Simulation summary

Crystal  Space group  Case  Functional  Remark  Result  experimental value
Sr2IrO4  I41/acd  -  r2SCAN  -  states at Fermi level with spin-orbit coupling 0.28 per eV per atom  -
AgAl₃As₂Se₂  Fmm2  -  r2SCAN  -  magnetic moment 0.00 μB/atom  -
Ta₃WMn₈  P1  -  r2SCAN  -  volume 13.9 Å³/atom  -
ferroelectric orthorhombic HfO₂  -  In_Hf center  r2SCAN  the host may rearrange around In_Hf(+1)  transition level above valence band (+1/0) -0.11 eV  -
WPt₅Al₄  P4/mmm  -  SevenNet-l3i5 (machine-learned potential)  -  bulk modulus 181 GPa  -
La₃Co₂ScO₉  P-3m1  -  r2SCAN+SOC  -  valence spin splitting 0.00 meV; valence spin splitting coefficient α 0.00 eV Å; conduction spin splitting 0.00 meV; conduction spin splitting coefficient α 0.00 eV Å  -
K₃AuSn₄  Pmmn  (100)-oriented surface, top layer Sn, then K₃AuSn₂  r2SCAN  -  calculated gap at face 0.26 eV  -
RuRhZnSn  F-43m  -  HISS  -  lowest optical phonon at the zone centre (negative if imaginary) 195.1 cm⁻¹  -
B2 MnNi  Pm-3m  -  r2SCAN  -  density of states within about 0.2 eV of the Fermi level 0.526 states/eV per atom; mean Fermi velocity 4.716 10⁵ m/s; spin polarisation near the Fermi level -42.04 %; largest spin moment on one atom 3.844 μB  -
Ag₈Sb  I4/mmm  (110)-oriented surface, 12.3 Å slab  r2SCAN  -  mean distance to the nearest neighbour 2.862 Å; distance between the film's outermost nuclei 10.27 Å; shortest distance between two atoms 2.840 Å  -
Hf2Mo2C3  R-3m  -  r2SCAN  -  bulk modulus 263 GPa  -
TiGeO₄  P2/c  -  HSE06  -  volume 9.6 Å³/atom  -
NiAs-type MgSe  P6₃/mmc  -  r2SCAN  -  lowest optical phonon at the zone centre (negative if imaginary) 125.5 cm⁻¹; mean electronic relative permittivity 5.817; long-wavelength refractive index (mean over directions) 2.412; birefringence (extraordinary less ordinary index) -0.003  MgSe (phase not stated): refractive index = 2.44 (at 589 nm); MgSe (rock salt, Fm-3m): electronic permittivity = 5.9
SnO on Mo0.5W0.5Te2  -  -  r2SCAN+rVV10  -  binding energy 13.1 meV/Å²; spacing 3.96 Å; interface dipole -0.0107 eV  -
LiPbP  R-3m  -  r2SCAN+rVV10  -  hole mass (in the ab plane) 0.73 m_e; hole mass (along c) 0.24 m_e  -
Rh₂Cu₅  C2/c  -  r2SCAN  -  mean Bader charge (Rh) -0.29 e; mean Bader charge (Cu) 0.12 e  -
Nb(100) (Im-3m)/NbSb₂(20-1) (C2/m) stack  -  -  r2SCAN+rVV10  -  work of separation 2.88 J/m²; shortest distance across 2.69 Å; contact potential -1.16 eV  -
Cs₃AgS₂  R-3c  -  r2SCAN+rVV10  -  nearest neighbours (Ag–S) 2.34 Å; nearest neighbours (Cs–S) 3.50 Å  -
α-Sr3(PO4)2  R-3m  -  optB86b-vdW  -  bulk modulus 95 GPa  bulk modulus = 89.5 GPa (powder, room-temperature synchrotron XRD in multianvil press to 20 GPa)
cubic perovskite BaRuO₃  Pm-3m  -  r2SCAN  -  states at the Fermi level 0.25 per eV per atom  -
SbSe₃  P1  -  r2SCAN+rVV10  -  magnetic moment 0.00 μB/atom  -
Mg₂B₂₄C  P-4n2  -  r2SCAN  -  refractive indices for light polarised (across c) 2.807; refractive indices for light polarised (along c) 2.771  -
RuPtCuAl₃  Amm2  -  HSE06  -  density of states within about 0.2 eV of the Fermi level 0.390 states/eV per atom  -
Y2Pt3AuAl2  P3m1  -  PBEsol  -  density of states within about 0.2 eV of the Fermi level 0.537 states/eV per atom; shear modulus (Hill average) 48.12 GPa; Young's modulus (Hill average) 129.1 GPa; elastic constant C11 207.2 GPa; elastic constant C12 129.0 GPa; elastic constant C13 92.14 GPa  -